{"formula": "orthorhombic CrCoH", "sg": "Pmma, no. 51", "xc": "r2SCAN meta-GGA", "Re εr at 633 nm wavelength": 7.3, "imaginary permittivity ε″ at 633 nm": 35}
{"formula": "orthorhombic SnVF5", "sg": "Immm, no. 71", "case": "FM", "xc": "DFT (PBEsol)", "net spin moment [μB/atom]": 0.3}
{"formula": "monoclinic Na2Ca3Cl8", "sg": "C2/m, no. 12", "xc": "r²SCAN+rVV10", "average volume per atom [Å^3/atom]": 27}
{"formula": "tetragonal Ba2SrSc2O6", "sg": "I4/mmm, no. 139", "xc": "r2SCAN meta-GGA", "phonon cutoff frequency [cm⁻¹]": 681, "highest zone-centre LO frequency [cm⁻¹]": 662, "average phonon frequency [cm⁻¹]": 276, "Debye temperature from the mean phonon frequency [K]": 530, "widest phononic band gap [cm⁻¹]": 0, "phonon zero-point energy EZP [meV atom⁻¹]": 51.3}
{"formula": "rhombohedral carbon dioxide", "sg": "R-3c, no. 167", "case": "under an applied pressure of 2 GPa", "xc": "r²SCAN+D3(BJ)", "average volume per atom [Å^3/atom]": 12, "measured": "CO2 (Pa-3) at ambient pressure: volume = 14.82 Å³/atom (150 K, diffraction)"}
{"formula": "monoclinic CsLaTe2", "sg": "C2/m, no. 12", "xc": "r²SCAN+rVV10", "ρ_calc [g/cm^3]": 5.14, "E_compound − E_competing phases [meV atom⁻¹]": 48, "cohesive energy [eV atom⁻¹]": 4.21}
{"formula": "rhombohedral Ba3Lu4O9", "sg": "R3, no. 146", "xc": "Boltzmann equation in r²SCAN", "relative coherence contribution to the lattice thermal conductivity at 300 K (BTE, r2SCAN) [%]": 33.15, "max/min LTC anisotropy at 300 K (DFT-r2SCAN + BTE)": 1.08, "smallest eigenvalue of the κL tensor at 300 K (r2SCAN-BTE) [W/m·K]": 1.51, "r2SCAN Boltzmann-equation mean phonon linewidth relative to frequency at 300 K [%]": 5.85, "average lattice thermal conductivity at 300 K (r2SCAN) [W/m·K]": 1.55}
{"formula": "monoclinic LaMnN3", "sg": "C2/m, no. 12", "xc": "r2SCAN meta-GGA", "convex hull distance ΔE_hull [meV atom⁻¹]": 84, "cohesive energy [eV atom⁻¹]": 5.15, "ρ_calc [g/cm^3]": 5.52}
{"formula": "tetragonal V2CuAl", "sg": "P4/mmm, no. 123", "xc": "r2SCAN meta-GGA", "average volume per atom [Å^3/atom]": 13}
{"formula": "melt-quenched amorphous Si-Ti-O (cation ratio Si:Ti = 88:12)", "xc": "r²SCAN+rVV10", "remark": "a learned potential made the glass", "volumetric mass density [g/cm^3]": 2.378, "Young's modulus of elasticity [GPa]": 68.557, "mean cationic coordination number ⟨CN⟩": 4.040, "avg. bond length [angstrom]": 1.647, "ΔEf [eV atom⁻¹]": -2.997}
{"formula": "rhombohedral K2YGaCl6", "sg": "R3, no. 146", "xc": "HSE06 hybrid DFT", "calculated smallest valence-to-conduction band separation at the same k-point [eV]": 4.71, "calculated band gap with SOC [eV]": 4.65}
{"formula": "ferroelectric LiTaO3", "sg": "R3c", "case": "electrons", "xc": "r²SCAN with spin–orbit coupling", "thermopower at 900 K for a doping level of 1e+18 cm⁻³ [μV K⁻¹]": -815, "thermopower at 900 K for a doping level of 1e+19 cm⁻³ [μV K⁻¹]": -617, "thermopower at 900 K for a doping level of 1e+20 cm⁻³ [μV K⁻¹]": -419, "thermopower at 900 K for a doping level of 1e+21 cm⁻³ [μV K⁻¹]": -223}
{"formula": "orthorhombic LaCo2In5", "sg": "Immm, no. 71", "xc": "r2SCAN meta-GGA", "remark": "metallic, and in good metals electrons carry most of the heat", "K/G": 1.98, "speed of longitudinal sound waves [km/s]": 3.81, "transverse acoustic velocity [km/s]": 2.09, "Debye sound velocity vD [km/s]": 2.33, "characteristic Debye temperature Θ [K]": 249, "amorphous limit of the lattice thermal conductivity [W/m·K]": 0.57}
{"formula": "orthorhombic Rb2BePo2", "sg": "Ibam, no. 72", "xc": "r²SCAN+rVV10 shifted to the HSE06 gap", "calculated absorption edge offset above Eg [eV]": 0.15, "lowest photon energy with direct absorption coefficient α_dir ≥ 10 μm⁻¹ [eV]": 3.18, "589 nm absorption coefficient due to k-conserving transitions [per μm]": 0.00, "ideal solar cell efficiency for a 0.5 μm thick absorber with direct absorption only [%]": 12.5}
{"formula": "BaNi4As2", "sg": "Cmmm", "xc": "r2SCAN meta-GGA", "ε2^inter(0.5 eV)": 45, "ε2^inter(0.75 eV)": 39, "ε2^inter(1 eV)": 34, "ε2^inter(1.25 eV)": 25, "ε2^inter(1.5 eV)": 23, "ε2^inter(2 eV)": 16}
{"formula": "Ta4AuC2P", "sg": "P-6m2", "xc": "r2SCAN meta-GGA", "mean Bader atomic volume of tantalum [Å³]": 12.4, "mean Bader atomic volume of gold [Å³]": 23.0, "mean Bader atomic volume of carbon [Å³]": 11.5, "mean Bader atomic volume of phosphorus [Å³]": 17.6}
{"formula": "Fm-3m BaS(100) on R-3m RbLaSe2(10-14)", "xc": "r²SCAN+rVV10 with HSE06 band edges", "valence band offset ΔEv (positive if lower in RbLaSe2) [eV]": -0.512, "conduction band offset ΔEc (positive if lower in RbLaSe2) [eV]": -0.317}
{"formula": "Hf3NbN4", "sg": "P-6m2", "xc": "HSE12s", "near-Fermi-level density of states (DOS, window half-width ≈ 0.2 eV) [states/eV per atom]": 0.305}
{"formula": "Ba4TeSe3", "sg": "Pmmm", "xc": "r²SCAN with spin–orbit coupling", "Seebeck coefficient at zero doping and 900 K with 1/τ(E) ∝ DOS(E) [μV K⁻¹]": -733}
{"formula": "orthorhombic IrCuGaAl", "sg": "Cmme, no. 67", "xc": "r2SCAN meta-GGA", "worst-axis ρ0λ [×10⁻¹⁶ Ω m²]": 105}
{"formula": "monoclinic HfO2", "sg": "P21/c", "case": "S on O's site next to W on Hf's site", "xc": "PBE0", "remark": "a level of S_O–W_Hf may be missing", "(4+/2+) transition level above the valence band [eV]": 1.87, "(2+/1+) double donor level above the valence band [eV]": 3.14, "(1+/0) donor level above the valence band [eV]": 3.62, "(0/1-) acceptor level above the valence band [eV]": 4.88}
{"formula": "trigonal LiPbNpCl6", "sg": "P-31c, no. 163", "xc": "r²SCAN+rVV10", "calculated band gap [eV]": 1.9}
{"formula": "orthorhombic SrLaAgSe2S", "sg": "Cmcm, no. 63", "case": "negative charge carriers (e⁻)", "xc": "HSE06 with spin–orbit coupling", "peak thermoelectric power factor per relaxation time at 300 K [×10¹⁰ W/(m K² s)]": 3.9, "peak thermoelectric power factor per relaxation time at 600 K [×10¹⁰ W/(m K² s)]": 12, "peak thermoelectric power factor per relaxation time at 900 K [×10¹⁰ W/(m K² s)]": 22}
{"formula": "monoclinic Sc2ZrN3", "sg": "C2/m, no. 12", "xc": "r2SCAN meta-GGA", "r2SCAN electron-phonon resistivity at 300 K in the lowest-resistivity direction [micro-ohm cm]": 10.97, "ρ_max/ρ_min over crystal directions in r2SCAN": 1.03, "phonon-limited resistivity at 77 K from the Ziman formula (r2SCAN) [micro-ohm cm]": 0.41, "phonon-limited (1/ρ)(dρ/dT) at T = 300 K [% per K]": 0.513, "τ_Drude (300 K, r2SCAN) [fs]": 13.9, "r2SCAN plasma frequency [eV]": 5.63}